DFT results

crystal & space group & case & theory & remark & result & measured \\
\hline
SrCaZnAsP & Cmc2₁ & at 600 K & r2SCAN & - & phonon thermal conductivity along the a axis 1.9 W/m-K; lattice contribution to the b-axis thermal conductivity 0.99 W/m-K; lattice thermal conductivity along [001] 1.2 W/m-K & - \\
UCu₄Au & F4̄3m & - & r2SCAN & - & enthalpy of formation -0.14 eV/atom & - \\
Na3Tl3FeO8 & C2/m & - & r2SCAN & - & CBM effective mass 0.49 m_0 & - \\
ScNi2 & Fd-3m & - & RPBE & - & cell parameter a 6.985 angstrom & a = 6.906 Å (diffraction) \\
CaAu4Sb & F-43m & - & PET-OMat-S (machine-learned potential) & - & GH 21.61 GPa; Hill-averaged Young's modulus 60.08 GPa; C11 110.8 GPa; C12 80.88 GPa; C44 27.63 GPa; ν_VRH 0.390 & - \\
Sr₃Si₄P₆ & P2₁/m & - & r2SCAN & - & ΔE_hull 3 meV/atom; cohesive energy 4.19 eV/atom; crystallographic density Dx 3.17 g cm⁻³ & - \\
Ti3Mn & Immm & at 1.5 GPa & HSE06 & - & lowest optical-branch frequency at the BZ center (negative for an imaginary mode) 87.27 cm^-1 & - \\
VFeNiRu & Pmmm & - & r2SCAN & - & imaginary part of the interband dielectric function at 3 eV 24; imaginary part of the interband dielectric function at 5 eV 7.1 & - \\
Mn₂(PO₄)₃ & R3̄ & - & r²SCAN+U & - & Bader partial charge averaged over Mn sites 2.17 e; Bader partial charge averaged over P sites 3.90 e; Bader partial charge averaged over O sites -1.34 e & - \\
amorphous titanium scandium oxide (Sc/(Ti+Sc) = 0.12) & - & - & r²SCAN+rVV10 & a learned potential made the glass; this method failed its lab check; its conductivities tend to be low & Allen–Feldman thermal conductivity κAF at T = 600 K 1.44 W/m-K & - \\
Mg2Rh5InB2 & P4/mbm & - & r2SCAN & - & V/N 13.5 Å³/atom & - \\
LuBiV2O8 & I-4m2 & - & r²SCAN shifted to the HSE06 gap & - & n(0) 2.19; clamped-ion dielectric permittivity ε(∞) 4.81; refractive index at 589 nm 2.27; birefringence Δn at long wavelengths 0.193; Δn at 589 nm 0.217; Abbe no. 21 & - \\
Hf₃N₄ (hafnium(IV) nitride) & C2/m & - & PBEsol & without LO-TO splitting & highest-frequency Γ mode without LO–TO splitting 755 cm^-1 & - \\
CaF₂ (calcium fluoride) & Pnma & fluorine-site vacancy (V_F), site 4c at 0.48 0.25 0.84 & r²SCAN with HSE06 band edges & - & (1+/0) defect level above the top of the valence band 7.39 eV; (1+/0) defect level below the bottom of the conduction band 2.62 eV; (0/1-) defect level above the top of the valence band 8.43 eV; (0/1-) defect level below the bottom of the conduction band 1.59 eV & - \\
BaRuTeO₆ & P312 & - & r2SCAN & - & antiferromagnetic ordering temperature 49 K; magnetic ordering temperature in the mean-field approximation 75 K; ΘCW 67 K; total magnon bandwidth W_mag 29 meV; maximum magnon propagation speed 2.5 km/s; smallest spin wave velocity 0.85 km/s & - \\
MgHfIrRh & F4̄3m & - & LDA & - & lowest optical-branch frequency at the BZ center (negative for an imaginary mode) 158.8 cm^-1 & - \\
NaBa₃NbO₆ & R3̄c & - & r2SCAN & - & basal-plane hole effective mass 6.0 m_0; hole eff. mass (c direction) 3.4 m_0 & - \\
SrYGaS4 & P21/m & - & r²SCAN shifted to the HSE06 gap & - & photon energy at which the direct absorption coefficient reaches 1 μm⁻¹ 3.76 eV; calculated E_onset − Eg 1.17 eV; photon energy at which the direct absorption coefficient reaches 10 μm⁻¹ 4.21 eV; linear absorption coefficient (direct transitions, 589 nm) 0.00 per μm; ideal PCE at 0.5 μm absorber thickness (direct transitions only) 0.8 % & - \\
Rb₂KSbSe₄ & I4̄2m & - & r²SCAN + spin-orbit coupling & - & spin-orbit split-off energy 0.20 eV; spin-splitting energy ΔE (VB) 0.00 meV; α (VB spin splitting) 0.07 eV Å; conduction band spin-splitting energy 0.00 meV & - \\
weberite-type La₃TaO₇ & - & - & HSE06 & - & calculated min. direct gap 5.13 eV & band gap 4.6 eV (orthorhombic weberite) \\
LaMgPtAl & Cmc2₁ & - & r2SCAN & metallic, and in good metals electrons carry most of the heat & bulk modulus divided by modulus of rigidity 2.06; speed of sound (longitudinal) 4.14 km/s; sound velocity vT (shear mode) 2.25 km/s; average elastic wave velocity vm 2.51 km/s; characteristic Debye temperature Θ 267 K; minimum lattice thermal conductivity κ_min 0.61 W/m-K & - \\
Fe₂Rh₄ZnGa & P4/mmm & (001)-oriented surface, top layer half a layer of FeZn, then 2 Rh & r2SCAN & - & azimuthally averaged tensile surface stress 2.3 N/m & - \\
Y₆TeSe₂S₃ & C2/m & - & r2SCAN & - & hyperbolic bandwidth 0.72 eV; average interband ε₂ between 800 and 2500 nm 26 & - \\
TaRhPt & Imm2 & - & AM05 & - & density of states within about 0.2 eV of the Fermi energy 0.674 states/eV per atom; Fermi velocity averaged over the Fermi surface 4.627 10⁵ m/s; direction-averaged Drude plasma frequency 5.211 eV; orientation-averaged ρλ product 9.698 10⁻¹⁶ Ω m² & - \\